r²SCAN+U run on nickel metavanadate (No. 15) finished: number of electrons in occupied 3d states per Ni atom = 8.1, nickel 3d band centre (filled states only, valence band top at zero) = -2.28 eV, number of electrons in occupied 3d states per V atom = 2.9, vanadium 3d band centre (filled states only, valence band top at zero) = -3.41 eV, number of electrons in occupied 2p states per O atom = 4.8, oxygen 2p band centre (filled states only, valence band top at zero) = -2.50 eV
DFT-HSE06 run on LiMnVO4 (Cmcm) finished: magnitude of the largest Mn magnetic moment within atomic spheres = 4.21 μB
HISS run on Ru7Rh2Ni (No. 156), -1.5% biaxial strain in the (0001) plane finished: theoretical band gap Eg = 0.00 eV
rVV10 run on GeAsSe (No. 52) finished: V/N = 26.7 Å³ per atom [measured: volume 24.94 Å³/atom (diffraction)]
DFT-HSE06 run on copper(II) hexafluorotitanate (No. 2) finished: theoretical direct band gap = 4.57 eV
MACE-MPA-0 (machine-learned potential) run on Au6InSb (No. 187) finished: V/N = 19.6 Å³ per atom
DFT-PBEsol run on NaPtPS4 (No. 140) finished: lowest ω_opt(Γ) (< 0 if imaginary) = 54.00 1/cm, ε∞ (isotropic average) = 5.619, direction-averaged n(0) = 2.370
DFT-r2SCAN run on Cu6Fe2SnS8 (No. 115) finished: energy above the convex hull = 9 meV atom⁻¹, crystal binding energy relative to isolated atoms = 3.95 eV per atom, calculated density = 4.73 g/cm^3, formation energy E_f calculated with spin–orbit coupling (SOC) = -0.448 eV per atom [measured: density 4.66 g/cm³ (mawsonite)]
DFT-r2SCAN run on Ru3Pt3Ga (P63/m) finished: net magnetization = 0.00 μB/atom
BEEF-vdW run on Fe2CoGe (No. 123), -1% biaxial strain in the (100) plane finished: density of states N(E) averaged over approximately EF ± 0.2 eV = 0.886 states/eV per atom, average Fermi velocity = 2.038 10⁵ m/s, spin polarization near the Fermi level = -66.41 %, highest spin moment of any atom = 2.391 μB, E(ε) − E(0) = 0.856 meV atom⁻¹, average in-plane normal stress (+ tensile, − compressive) = -1.114 GPa
PBEsol+DMFT run on Pd4Co3CuO8 (No. 166) finished: maximum long-time d-shell magnetic moment in the paramagnetic phase = 1.756 μB, highest instantaneous on-site magnetic moment of the d electrons = 1.824 μB
r²SCAN+rVV10 run on La2GeS (No. 166) finished: absorptance averaged over the solar spectrum in the opaque limit = 63 %, daylight transmission at 10 nm thickness = 50 %, width of the hyperbolic region = 0.00 eV, average interband ε₂ between 800 and 2500 nm = 15
r²SCAN+rVV10 run on K2BeSnS4 (No. 82) finished: effective mass of electrons = 0.63 m_0
rMS-RPBEl run on Li2CoCrO4 (No. 10) finished: highest spin moment of any atom = 2.748 μB
LAK run on H4SnNBr3 (No. 146) finished: harmonic mean of the directional hole effective masses = 0.484 m_0
r²SCAN+rVV10 run on KCdAcCl6 (No. 163) finished: principal component of the electric field gradient at the potassium site = 0.28 ×10²¹ V/m², potassium electric field gradient (EFG) asymmetry parameter = 0.00, magnitude of CQ(K) = 0.409 MHz, highest ν_NQR(K) = 0.204 MHz, principal component of the electric field gradient at the cadmium site = -0.172 ×10²¹ V/m², cadmium electric field gradient (EFG) asymmetry parameter = 0.00